First-principles data

r2SCAN meta-GGA predicts that monoclinic Sc₈C₃P₂ (C2/m, No. 12) has an enthalpy of formation of -0.8 eV/atom.
HSE06 hybrid DFT predicts that C20H18N4 (P-1) has a calculated direct gap E_g^dir of 2.88 eV and a calculated E_g^SOC of 2.80 eV.
MVS gives monoclinic ordered Sn₂.₅Si₀.₅N₄ (Pm, No. 6) an electron effective mass of 0.21 m_e.
r2SCAN meta-GGA gives orthorhombic LaY₂Ge₄ (Immm, No. 71) a NN Ge–Ge separation of 2.52 Å, a shortest Y–Ge distance of 2.92 Å and a shortest La–Ge distance of 3.23 Å.
r2SCAN+rVV10 predicts that orthorhombic TeSe (Pmmn, No. 59) has a N(E_F) with SOC of 0.15 per eV per atom.
r2SCAN + SOC predicts that cubic La₃Au₃Sb₄ (I4̄3d, No. 220) (remark: The undoped crystal's own electrons and holes change the coefficient by 10 μV/K or more up to 10¹⁸ per cm³ at 600 K and up to 10¹⁹ at 900 K, and the second set's often at heavier doping and lower temperature too. Those values, of which some even have their sign reversed, hang on the gap, and on giving electrons and holes the same relaxation time. r2SCAN usually makes a gap too narrow. HSE06 gives these bands a gap of 0.77 eV) has a σ/τ (undoped, 600 K) of 0.021 ×10¹⁸ per Ω m s and a σ/τ (undoped, 900 K) of 0.30 ×10¹⁸ per Ω m s.
r2SCAN meta-GGA gives tetragonal BaMnRuP₂ (I4̄m2, No. 119) (remark: metallic, and in good metals electrons carry most of the heat) a B/G of 1.73, a P-wave velocity V_P of 4.98 km/s, a transverse sound velocity of 2.85 km/s, a v_m of 3.17 km/s, a T_D of 349 K and a glass limit of κ_lat of 0.82 W/(m·K).
r2SCAN meta-GGA gives MoNi4Pd3 (I4/mmm) a magnetic moment per atom of 0.0 μ_B/atom.
r2SCAN meta-GGA gives rock-salt ErAs an imaginary dielectric function ε_2 (interband only) at 3 eV of 9.4 and an imaginary dielectric function ε_2 (interband only) at 5 eV of 9.8.
r2SCAN meta-GGA gives triclinic K₂Ca₄Si₈O₂₁ (P1̄, No. 2) a hole effective mass at 13° from the a axis of 7.6 m_e and an effective mass of holes at 7° to the b-axis of 31 m_e.
r2SCAN meta-GGA gives orthorhombic FeCo₂ (Cmmm, No. 65) a magnetic moment per atom of 2.2 μ_B/atom.
r2SCAN meta-GGA gives BaSrCu3AmO7 (Pmm2) a V/N of 13 Å³ per atom.
PET-OMat-S (machine-learned potential) gives A-type Gd₂O₃ (under biaxial strain of -0.8% in the (112̄0) plane) a V/N of 14 Å³ per atom. In experiments on unstrained Gd2O3 (Ia-3), the volume is 15.80 Å³/atom (293 K, diffraction).
r2SCAN meta-GGA gives the cubic Tb₄FeGa₁₂(100) surface (Im3̄m, No. 229) (Tb₄Ga₂-terminated, with Ga beneath) an electron work function of 3.0 eV.
r2SCAN+D3(BJ) predicts that YAl3O6 (R3) (+2.25% uniaxial strain along [0001]) has a calculated smallest valence-to-conduction band gap at the same k-point of 6.096 eV.
r2SCAN meta-GGA gives huntite-type LuAl₃(BO₃)₄ an E above hull of 0.0 meV atom⁻¹, an energy of cohesion of 6.77 eV/atom and a mass density of 4.58 g cm⁻³.